First-principles data

Formula, Symmetry, System, Method, Remark, Result, measured
molybdenite (molybdenum(IV) sulfide), No. 194, Nb–O complex (NbMo–OS), HSE, -, total magnetization for charge state q = -1 0 Bohr magnetons, -
MgSnSi4O10, No. 130, -, r²SCAN, -, enthalpy of formation -2.73 eV/atom, -
Ni2AgGa2, No. 127, -, r²SCAN, -, "unscreened Drude plasma energy 5.20 eV; minimum principal-axis bare plasma energy ħω_p,min 4.94 eV; lowest volume plasmon energy E_p 14.11 eV; percentage of solar radiation absorbed by an opaque slab 44 %; luminous transmittance of a 10 nm thick film 23 %; width of the hyperbolic frequency range 0.00 eV", -
SrCuZnGa, No. 160, -, r²SCAN, -, orbital-resolved DOS at E_F for Sr 4d (eV⁻¹ per Sr atom) 0.90; orbital-resolved DOS at E_F for Cu 3d (eV⁻¹ per Cu atom) 0.098; orbital-resolved DOS at E_F for Zn 3d (eV⁻¹ per Zn atom) 0.013; orbital-resolved DOS at E_F for Ga 4s (eV⁻¹ per Ga atom) 0.026; orbital-resolved DOS at E_F for Ga 4p (eV⁻¹ per Ga atom) 0.56, -
Sb3As2, R-3m, -, r2SCAN+rVV10, -, B_0 73 GPa, -
TiNbPtAl3, No. 38, -, r²SCAN, -, enthalpy of formation -0.70 eV/atom, -
WC-type ruthenium monoboride, -, -, r²SCAN, -, a 2.857 angstrom; lattice constant c 2.845 angstrom; ρ_calc 9.241 g/cm^3; mean nearest-neighbor separation 2.178 angstrom, "a = 2.851, c = 2.855 Å (experimental value quoted from the source's ref. 10)"
Rb3SBr, No. 62, -, r2SCAN+rVV10, -, energy above the hull (EAH) 34 meV per atom; cohesive energy 2.91 eV/atom; ρ_calc 3.22 g/cm^3, -
Co3Ga2Ge, No. 65, -, r²SCAN, -, σ_abs/V for a small spherical nanoparticle in water at λ = 400–700 nm 18 μm²/μm³; σ_abs/V for a small spherical nanoparticle in water at λ = 700–1350 nm 9.9 μm²/μm³, -
Sc12MgNi6, Im-3, -, r²SCAN, -, enthalpy of formation -0.27 eV/atom, -
RbSiHSe3, No. 12, -, r2SCAN+rVV10, -, m*_DOS (electrons) 0.64 m_0; electron effective density of states (Nc) at room temperature 1.3e+19 per cm³; energy distance from the lowest conduction band to the next 0.29 eV; hole effective mass m_p* 1.0 m_0; valence band DOS mass 1.4 m_0; effective density of states in the valence band at room temperature 4.3e+19 per cm³, -
Li2Cd3GeTe3Se2S, No. 1, -, r2SCAN+rVV10, -, ρ_calc 5.11 g/cm^3; ΔE vs. competing phases 39 meV per atom; cohesive energy 2.97 eV/atom, -
Mn2AlC, P63/mmc, "j: 0.88, double counting: fixed, bands: r2scan, kelvin: 600", r2SCAN+DMFT at 600 K with J = 0.88 eV and a fixed double counting, -, "magnetic-ion character at the poorer band edge in DMFT, set to 0 if gapless or if a wide band determines the gap 0.00 %", -
Rh5Ga4Ge, No. 123, -, r²SCAN, "metallic, and in good metals electrons carry most of the heat", Pugh ratio (K/G) 3.72; speed of sound (longitudinal) 5.16 km s⁻¹; transverse elastic wave velocity v_t 2.30 km s⁻¹; average elastic wave velocity v_m 2.59 km s⁻¹; θ_Debye 323 K; minimum lattice thermal conductivity 0.95 W/m·K, -
MnCoGe, No. 194, -1.5% uniaxial strain along [11-20], MACE-MPA-0 (machine-learned potential), -, atomic volume 12.5 Å³/atom, -
Zr3Ru4In, R-3m, -, r²SCAN, -, reflectance at a wavelength of 450 nm 54 %; reflectance at a wavelength of 550 nm 52 %; reflectance at a wavelength of 633 nm 48 %; reflectance at a wavelength of 650 nm 47 %, -